intermetallic Cr₄RuPd (F4̄3m)
functional: r2SCAN meta-GGA
volume: 12.3 Å³/atom

AuAl (Pnma)
functional: r2SCAN meta-GGA
volume: 17.3 Å³/atom

Y3Ru2Ir (P4/mmm)
functional: r2SCAN meta-GGA
volume: 19.6 Å³/atom

Cs₂SrCdBr₆ (cesium strontium cadmium bromide) (Fm3̄m)
functional: r2SCAN meta-GGA
volume: 38.0 Å³/atom

Ba₂CuZnO₄ (barium copper zinc oxide) (P4/mmm)
functional: r2SCAN meta-GGA
volume: 17.5 Å³/atom

Ti₄WC₄N (R3̄m)
functional: GFN1-xTB (tight binding)
volume: 9.5 Å³/atom

AlN (aluminum nitride) (Fm3̄m)
functional: DFT (PBEsol)
volume: 8.3 Å³/atom
experiment: AlN (P63mc): volume 10.43 Å³/atom (diffraction)

La2Pd3Ge2 (C2/m)
functional: r2SCAN meta-GGA
volume: 20.7 Å³/atom

ordered MgTe₀.₂₅Se₀.₇₅ (P6₃mc)
functional: MS2
volume: 27.9 Å³/atom

Heusler YPd₂Sn, at 2.5 GPa
functional: r2SCAN+SOC
volume: 18.8 Å³/atom
experiment: YPd2Sn (Fm-3m) at ambient pressure: volume 18.81 Å³/atom (diffraction)

Pt₃CuB (platinum copper boride) (C2/m)
functional: r2SCAN meta-GGA
volume: 13.8 Å³/atom

CuPt-ordered GaP₀.₅As₀.₅, at 1 GPa
functional: CHGNet 0.3.0 (machine-learned potential)
volume: 21.7 Å³/atom